DFT results

r2SCAN + SOC run on monoclinic SrTiV₂O₈ [C2/m, no. 12] finished: valence-band spin splitting = 0.00 meV, valence-band spin-splitting coefficient α = 0.00 eV Å, conduction-band spin splitting = 0.00 meV, spin-splitting parameter α of the conduction band = 0.00 eV Å
r²SCAN run on orthorhombic Ca₃IrIn [Fmmm, no. 69] finished: second-order elastic constant C44 = 20.7 GPa, second-order elastic constant C55 = 9.7 GPa, second-order elastic constant C66 = 6.3 GPa
r2SCAN+U+rVV10 run on monoclinic BiV₃O₆ [P2₁/c, no. 14] finished: ΔE_f = -2.23 eV per atom
r²SCAN run on tetragonal Cs₃Re₂SF₁₀ [I4/mmm, no. 139] finished: second-order elastic constant C11 = 22.7 GPa, second-order elastic constant C12 = 9.4 GPa, second-order elastic constant C13 = 15.8 GPa, second-order elastic constant C33 = 52.2 GPa, second-order elastic constant C44 = 5.1 GPa, second-order elastic constant C66 = 3.9 GPa
r2SCAN+U run on orthorhombic Sr₂SmCu₂GaO₇ [Ima2, no. 46] finished: number of electrons in occupied 4p states per Ga atom = 0.8, Ga 4p-band center vs. VBM (occupied states) = -3.20 eV, number of electrons in occupied 2p states per O atom = 5.1, O 2p-band center vs. VBM (occupied states) = -2.38 eV
r²SCAN run on orthorhombic Mg₃MoN₄ [Pmn2₁, no. 31] finished: mean atomic volume = 12.8 Å³/atom
HSE06 run on Eu2VO4(SO4) [I-4m2] finished: theoretical E_g = 0.27 eV
r²SCAN run on RaSrO2 [R-3m] finished: distance to the convex hull = 49 meV per atom, atomisation energy per atom = 4.94 eV per atom, theoretical density = 7.11 g/cc, formation energy with SOC = -2.706 eV per atom
r²SCAN run on orthorhombic InAlO₃ [Pnma, no. 62] finished: rigidity modulus = 118 GPa, Young's modulus E = 301 GPa, Poisson ratio = 0.27, theoretical density = 6.44 g/cc, incompressibility K = 218 GPa, elastic anisotropy (universal index) = 0.17
r²SCAN run on Li7CuSi2 [Pnma] finished: B_0 = 38 GPa
r²SCAN run on monoclinic CrRuB₈ [P2₁/c, no. 14] finished: B_0 = 266 GPa
r2SCAN+rVV10 run on Ca3P2 [C2/m] finished: dE_g/dP = -37.0 meV/GPa, theoretical band-gap deformation potential dE_g/d ln V = 1.56 eV, theoretical slope of the minimum direct gap vs. ln(V/V_0) = 0.91 eV, incompressibility K = 42.1 GPa
r2SCAN+rVV10 with HSE06 band edges run on GeS(100) [Pnma] deposited on BaPdS₂(010) [Cmcm] finished: VBM of GeS relative to BaPdS₂ = -0.17 eV, CBM of GeS relative to BaPdS₂ = 0.32 eV
r²SCAN run on monoclinic lithium aluminum tetrafluoride [P2₁/c, no. 14] finished: n-type DOS effective mass = 0.61 m₀, effective density of states in the conduction band at room temperature = 1.2e+19 cm⁻³, energy difference between the first and second conduction bands = 3.98 eV, hole effective mass m_p* = 3.8 m₀, density-of-states mass m_d* for holes = 7.7 m₀, effective density of states in the valence band at room temperature = 5.3e+20 cm⁻³
r2SCAN + SOC run on tetragonal Fe₁₄GaSi [P4/mmm, no. 123] finished: spin magnetisation = 2.25 T
r2SCAN+rVV10 run on glassy C:H (33 at.% H, 2.518 g/cc) (remark: a learned potential made the glass) finished: elastic modulus = 403.302 GPa, mean coordination number = 3.631, bond length averaged over all bonds = 1.502 angstrom, formation energy = 0.290 eV per atom, pressure P = 19.554 GPa
r2SCAN+U+rVV10 run on monoclinic In₂CrF₅ [C2/m, no. 12] finished: effective mass of holes at 22° to the ab-plane normal = 0.59 m₀, m*_h (3° off [101̄]) = 2.3 m₀, m*_h,b = 4.9 m₀
r²SCAN run on tetragonal LaRhZnGe₂ [I4̄m2, no. 119] finished: volume-normalized absorption cross section of a small nanosphere in water (400–700 nm) = 17 μm²/μm³, volume-normalized absorption cross section of a small nanosphere in water (700–1350 nm) = 6.1 μm²/μm³
MACE-MPA-0 (machine-learned potential) run on monoclinic Rb₂CaThO₄ [P2/m, no. 10] finished: B_0 = 66 GPa
r²SCAN run on SrPbSiO4 [P212121] finished: second-order elastic constant C11 = 126 GPa, second-order elastic constant C12 = 35.6 GPa, second-order elastic constant C13 = 53.6 GPa, second-order elastic constant C22 = 121 GPa, second-order elastic constant C23 = 39.8 GPa, second-order elastic constant C33 = 150 GPa
HSE06 run on Al5C3N [P63mc], -0.5% uniaxial strain along [11-20] finished: theoretical E_g = 1.69 eV [experiment: unstrained Al5C3N (alloy, P63/mmc): band gap = 2.2 eV]
r2SCAN shifted to the HSE06 gap run on orthorhombic SrMnS₂ [Cmcm, no. 63] finished: energy at which direct absorption first reaches 1 per micrometre = 3.50 eV, theoretical onset–gap separation (E_onset − E_gap) = 0.32 eV, energy at which direct absorption first reaches 10 per micrometre = 3.85 eV, direct-transition absorption coefficient α(589 nm) = 0.00 per μm, η_max of an ideal 0.5 μm thick solar cell (direct transitions only) = 1.4 %
r2SCAN+rVV10 run on monoclinic As₂TeSeI₂ [Pm, no. 6] finished: nearest-neighbour As–Se distance = 2.51 angstrom, nearest-neighbour As–Te distance = 2.70 angstrom, nearest-neighbour As–I distance = 3.00 angstrom
r²SCAN run on Mg5Cu4Ag [P4/mmm] finished: B_0 = 76 GPa